## monoclinic CdKCsCl₄ (No. 11)
r²SCAN+rVV10 results
atomic volume: 32.8 Å^3/atom

## orthorhombic Ir₅Ta₂Si (No. 36), no spin
r2SCAN meta-GGA results
atomic volume: 15.1 Å^3/atom

## Zr2BiSb (R3m)
HISS results
atomic volume: 25.2 Å^3/atom

## monoclinic HgCu₂SiTe₃S (No. 7)
PET-MAD-S 1.6+D3(BJ) (machine-learned potential) results
atomic volume: 25.3 Å^3/atom

## rhombohedral SrCaSTe (No. 160)
optB88-vdW results
atomic volume: 29.9 Å^3/atom

## monoclinic C₁₉H₁₉NO (No. 9)
r²SCAN+rVV10 results
atomic volume: 8.5 Å^3/atom

## SrInGe (C2/m)
r2SCAN meta-GGA results
atomic volume: 27.2 Å^3/atom

## Z phase (CrNbN)
HSE06 hybrid DFT results
atomic volume: 10.9 Å^3/atom
measured: volume 11.36 Å³/atom (diffraction)

## orthorhombic NaAs₄O₆Br (No. 62)
r²SCAN+rVV10 results
atomic volume: 16.3 Å^3/atom
measured: volume 16.65 Å³/atom (diffraction)

## triclinic PbC₂NH₈I₂Br (No. 1)
r2SCAN meta-GGA results
atomic volume: 17.9 Å^3/atom

## tetragonal Na₂CsAsSe₄ (No. 121)
DFT-LDA results
atomic volume: 29.6 Å^3/atom

## stannite-type ZnCu₂SiTe₄, at 3 GPa
MS1 results
atomic volume: 25.0 Å^3/atom